| Formula | Symmetry | Case | Functional | Remark | Result | experimental value |
|---|---|---|---|---|---|---|
| Cd2Mn(PO4)2 | P-1 | - | r2SCAN+U | - | formation energy per atom -2.2 eV atom⁻¹ | - |
| low-temperature monoclinic Na2B12H12 | - | holes | r2SCAN+SOC | The holes are so heavy that they may hop rather than move in bands, which the calculation assumes | S (900 K, doping 1e+18 cm⁻³) 884 uV/K; S (900 K, doping 1e+19 cm⁻³) 686 uV/K; S (900 K, doping 1e+20 cm⁻³) 488 uV/K; S (900 K, doping 1e+21 cm⁻³) 289 uV/K | - |
| Rb2Te2 | Pbam | - | r2SCAN+rVV10 | - | calculated energy gap 0.4 eV | - |
| BeTe | F-43m | - | r2SCAN+D3(BJ)-ATM | - | ⟨ε∞⟩ 6.882; directionally averaged long-wavelength refractive index 2.623; birefringence (ne − no) 0.000 | electronic permittivity = 7 (zinc blende, 298 K, infrared reflection), refractive index = 2.65 (at 589 nm) |
| AlB2-type ScB2 | - | - | DFT-HSE06 | - | DOS near EF (about ±0.2 eV) 0.223 states/eV per atom; average band velocity magnitude at EF 7.344 10⁵ m/s | - |
| Cu2ZnCdGa2S6 | P1 | +2.4% biaxial strain in the (001) plane, other dimensions held | DFT-r2SCAN | - | electron effective mass 0.15 mₑ | - |
| GeSiC2 | P-4m2 | (110) surface | DFT-r2SCAN | - | surface energy per unit area 2.7 J/m^2 | - |
| Cd3Mn3Se4Te2 | P3m1 | on the lattice of Mg3Mn3Se4Te2 | DFT-HSE06 | - | maximum atom-resolved spin moment 4.569 μ_B | - |
| Mn8SeTe7 | P3m1 | - | PET-OMat-S (machine-learned potential) | not the ground state | Hill-averaged shear modulus GH 10.20 GPa; Young's modulus (Voigt–Reuss–Hill average) 28.09 GPa; C11 52.99 GPa; C12 32.77 GPa; C13 30.74 GPa; C33 49.47 GPa | - |
| ZrGaAl | Pmma | - | DFT (LDA) | doubtful: it includes the strain energy of another functional's geometry | formation energy per atom -0.5 eV atom⁻¹ | - |
| Ba2Hf7O16 | R-3 | - | DFT-r2SCAN | - | lattice contribution to the thermal conductivity at 300 K, maximized over direction (Boltzmann equation, r2SCAN functional) 6.01 W/mK | - |
| Ti2CoPt | P4/mmm | - | DFT-r2SCAN | - | G 69.3 GPa; Young's modulus E 183 GPa; Poisson coefficient 0.32; density 10.1 g/cm³; bulk modulus B 169 GPa; universal anisotropy index A^U 0.24 | - |
| KTbP4O12 | P21 | - | DFT-HSE06 | 4f levels left out | calculated direct gap Eg^dir 7.45 eV | - |
| Ba2Sr3Mg4 | P-3m1 | - | DFT-r2SCAN | - | formation energy per atom 0.0 eV atom⁻¹ | - |
| Cs2DyLuS4 | P-3m1 | - | r2SCAN+rVV10 | - | m*_DOS (electrons) 1.1 mₑ; effective density of states in the conduction band at 300 K 3e+19 cm^-3; energy difference between the first and second conduction bands 0.38 eV; valence-band hole effective mass 1.1 mₑ; DOS effective mass m*_DOS (holes) 2.6 mₑ; VB effective density of states at 300 K 1e+20 cm^-3 | - |
| C13H8N2OTe | C2 | - | r2SCAN+rVV10 | - | principal EFG component Vzz at the O site -17.9 ×10²¹ V/m²; O quadrupolar asymmetry parameter ηQ 0.24; absolute value of eQV_zz/h at the oxygen nucleus 11.1 MHz; position of the highest-frequency peak in the oxygen NQR spectrum 3.28 MHz; principal EFG component Vzz at the Te site 67.3 ×10²¹ V/m²; Te quadrupolar asymmetry parameter ηQ 0.71 | - |
| AgCu2GeS4 | I-42m | - | DFT-r2SCAN | - | bulk elastic modulus 78 GPa | - |
| TeSe4 | Cc | n-type carriers | r2SCAN+SOC | The undoped crystal's own electrons and holes change the coefficient by 10 μV/K or more up to 10¹⁸ per cm³ at 600 K and up to 10¹⁹ at 900 K, and the second set's often at heavier doping and lower temperature too. Those values, of which some even have their sign reversed, hang on the gap, and on giving electrons and holes the same relaxation time. r2SCAN usually makes a gap too narrow. HSE06 gives these bands a gap of 1.09 eV | S (900 K, doping 1e+19 cm⁻³) -275 uV/K; S (900 K, doping 1e+20 cm⁻³) -326 uV/K; S (900 K, doping 1e+21 cm⁻³) -136 uV/K | - |
| MgSc2O4 | Fd-3m | electrons | HSE06+SOC | - | S (900 K, doping 1e+18 cm⁻³) -685 uV/K; S (900 K, doping 1e+19 cm⁻³) -487 uV/K; S (900 K, doping 1e+20 cm⁻³) -292 uV/K; S (900 K, doping 1e+21 cm⁻³) -124 uV/K | - |
| Ni3GeS5 | P3m1 | - | r2SCAN+rVV10 | - | calculated energy gap 0.0 eV | - |
| Sr8AsN4 | C2/m | - | r2SCAN+rVV10 | - | density of states at the Fermi level 0.13 per eV per atom | - |
| Lu3Ga5O12 garnet | - | - | DFT-HSE06 | - | calculated direct gap Eg^dir 5.26 eV | optical gap = 5.53 eV (295 K, absorption onset) |
| glassy Si33.33O66.67 | - | Ni-on-Si substitution, site-to-site average | DFT-r2SCAN | the same calculation in HSE06 failed its lab check; a learned potential made the glass | (0/-1) charge transition level above the VBM 1.86 eV; (-1/-2) charge transition level above the VBM 4.77 eV | - |
| Ba3SeS2 | Immm | holes | r2SCAN+SOC | - | maximum PF/τ at 300 K 24 ×10¹⁰ W/(m K² s); maximum PF/τ at 600 K 49 ×10¹⁰ W/(m K² s); maximum PF/τ at 900 K 66 ×10¹⁰ W/(m K² s) | - |